First-principles data

Crystal; Space group; System; Theory; Volume [Å³/atom]; measured
Hf6Se2S; P-3m1; no spin; r2SCAN; 20.3; -
Pd2BiTe; P-6m2; -1.2% uniaxial strain along [1-100]; HSE06; 21.9; -
tetragonal BaSe3; P-421m, No. 113; -; PET-OMat-S (machine-learned potential); 29.7; volume 28.15 Å³/atom (diffraction)
beta-CuH4P2O4; -; -; r²SCAN+rVV10; 10.3; volume 10.83 Å³/atom (270 K, diffraction)
orthorhombic Ni2Mn3Cr; Amm2, No. 38; under biaxial strain of +2.4% in the (001) plane; MEAM (force field); 12.2; -
HfAuAl; P-6m2; -; PET-MAD-S 1.6 (machine-learned potential); 17.9; -
orthorhombic Rh2BaSiAs; Cmcm, No. 63; -; r2SCAN; 21.2; -
tetragonal ZnPtPdHf; I-4m2, No. 119; -; r2SCAN; 15.8; -